First-principles data

Q: What does HSE06 hybrid DFT give for PdTe2 (palladium ditelluride) (space group Pa-3, no. 205)?
A: The calculated electronic band gap E_g with SOC included is 0.00 eV.
In the lab, PdTe2 (P-3m1) shows a band gap of 0 eV (a metal, no gap).